Crystal	Space group	Case	Theory	Remark	Result	experimental value
C$_{7}$H$_{2}$Ag$_{2}$O$_{6}$	C2/c	-	r2SCAN+rVV10 shifted to the HSE06 gap	-	refractive index at long wavelengths 1.96; electronic permittivity 3.83; refractive index at 589 nm 2.03; birefringence at long wavelengths 0.534; birefringence at 589 nm 0.631; Abbe number 15	-
MgMn$_{4}$O$_{22}$Si$_{8}$	P1	-	HSE06	-	computed least direct gap 2.17 eV	-
Ru$_{4}$Si$_{3}$ (010)	Pnma	-	r2SCAN	-	work function 4.79 eV	-
AlAs$_{7}$Ga$_{2}$In$_{5}$P	Pm	ε$_{biax}$ = -3% in the (100) plane	evGW@r2SCAN	-	computed smallest direct gap 0.895 eV	-
K$_{2}$La$_{2}$PaS$_{6}$	C2/m	-	r2SCAN+rVV10	-	quadrupole coupling size (La) 39.8 MHz; highest NQR line (La) 8.53 MHz	-
BiSbSeTe2	R3m	-	rVV10	-	bulk modulus 37 GPa	-
ScTa2S6	P-31m	(0001) surface	r2SCAN+rVV10	-	surface energy 0.18 J/m2	-
ordered Ta$_{1.8}$Nb$_{0.2}$O$_{5}$	I-4	-	r2SCAN	-	shear modulus 75.5 GPa; Young's modulus 199 GPa; Poisson ratio 0.32; density 7.35 g/cm³; hydrostatic bulk modulus 181 GPa; universal anisotropy index 1.3	-
MnScSe$_{3}$Tl	Cmcm	-	r2SCAN + spin-orbit coupling	-	magnetic anisotropy constant 0.13 MJ/m³; magnetic anisotropy energy 0.12 meV per magnetic atom	-
MgSnN$_{2}$ (magnesium tin nitride)	I-42d	point defect Li$_{Mg}$	r2SCAN with HSE06 band edges	-	emission width at 300 K (electron capture at charge 0) 0.44 eV	-
CdPSSe$_{2}$	C2/m	-	HSE06	-	computed band gap 2.29 eV	-
SrGaN	P4/nmm	-	r2SCAN	-	nearest neighbours (Ga–N) 1.84 Å; nearest neighbours (Sr–N) 2.62 Å	-
CaO$_{11}$Ta$_{4}$	P6$_{3}$22	evaluated at temperature T = 600 K	r2SCAN	-	cubic forces at classical thermal displacements percent of harmonic 18; four phonon percent of heat carrying phonons scattering 22; tunnelling percent of conductivity 51	-
CuGe$_{4}$O$_{12}$Y$_{2}$	P-1	-	Boltzmann equation in r2SCAN	-	share of the lattice thermal conductivity that is tunnelling between modes at 300 K by the Boltzmann equation in r2SCAN 11.00 %; mean width of the phonons, as a share of their frequency, at 300 K by the Boltzmann equation in r2SCAN 2.10 %	-
Sc2RuNi	Fm-3m	-	PET-OMat-S (machine-learned potential)	-	longitudinal speed of sound in a polycrystal 5.473 km/s; transverse speed of sound in a polycrystal 2.836 km/s; elastic Debye temperature 373.4 K	-
Ge$_{3}$Sc$_{5}$	I4/mcm	-	r2SCAN	-	electrons outside the atoms per formula unit 0.31	-
AsF$_{12}$Rb$_{6}$	R-3	-	r2SCAN	-	states at the Fermi level per eV per atom of its element (As 4s) 0.00; states at the Fermi level per eV per atom of its element (As 4p) 0.001; states at the Fermi level per eV per atom of its element (F 2p) 0.93	-
ordered In$_{0.2}$Al$_{0.8}$Sb	Imm2	neutral point defect V$_{Al}$, Wyck. 4d, frac. coords [0, 0.4, 1.0], Al-rich regime	r2SCAN+rVV10	-	formation energy 2.86 eV	-
Al$_{17}$N$_{3}$O$_{21}$	P1	point defect V$_{Al}$, on the 1a site, fractional coordinates 0.0, 1.0, 0.51	HSE06	-	transition level above valence band (-2/-3) 2.07 eV; transition level below conduction band (-2/-3) 3.80 eV	-
La3BiO4Br4	Pmm2	-	r2SCAN+rVV10	-	nearest neighbours (Bi–O) 2.26 Å; nearest neighbours (La–O) 2.38 Å; nearest neighbours (La–Br) 3.22 Å	-
GaN$_{4}$Ti$_{3}$	P3m1	ISPIN = 1	r2SCAN	-	volume 10.0 Å³/atom	-
LaZn3Al	I4mm	-	WC	-	density of states within about 0.2 eV of the Fermi level 0.442 states/eV per atom	-
ordered Nb$_{0.5}$Ta$_{0.5}$W$_{2}$	Cmmm	-	PBEsol	-	volume 16.2 Å³/atom	-
L12 ytterbium trialuminide	-	-	r2SCAN	-	mean Bader basin volume (Yb) 15.5 Å³; mean Bader basin volume (Al) 19.5 Å³	-
BaO$_{2}$Se$_{2}$SrZn$_{2}$	P3m1	-	r2SCAN	-	mean Bader charge (Ba) 1.50 e; mean Bader charge (Sr) 1.58 e; mean Bader charge (Zn) 0.93 e; mean Bader charge (O) -1.40 e; mean Bader charge (Se) -1.08 e	-
Cu$_{3}$MgP$_{2}$	C2/m	-	r2SCAN	-	permittivity at 633 nm (ε1) 11; permittivity at 633 nm (ε2) 13	-
ZrSiS (zirconium silicon sulfide)	P4/nmm	ε$_{biax}$ = -1% in the (110) plane	r2SCAN	without LO-TO splitting	highest zone-center phonon frequency 366 cm-1	unstrained ZrSiS (tetragonal PbFCl-type, P4/nmm): highest zone-centre phonon = 347 cm⁻¹ (single crystal, 300 K, Raman spectroscopy)
AlIn$_{2}$N$_{4}$Sc	Amm2	point defect Cd$_{Sc}$, substituted fraction x = 1/4	optB88-vdW	-	net spin moment of the cell 1 μB; largest spin moment on one atom 0.215 μB	-
Cs$_{2}$GaLuO$_{4}$	P1	-	r2SCANh	-	computed least direct gap 4.05 eV; density 5.46 g/cm³; energy above competing phases 39 meV/atom	-
Sr2Au3Ga6	P-62m	-	r2SCAN	-	states at Fermi level with spin-orbit coupling 0.36 per eV per atom	-
amorphous Sn65Al26Mg9 oxide	-	-	r2SCAN+rVV10	a learned potential made the glass	harmonic heat capacity (500 K) 0.529 J/(g K); harmonic heat capacity (600 K) 0.550 J/(g K)	-
AuBa$_{6}$Pd	P-31c	-	r2SCAN	-	net spin moment (with spin-orbit coupling) 0.31 μB per formula unit	-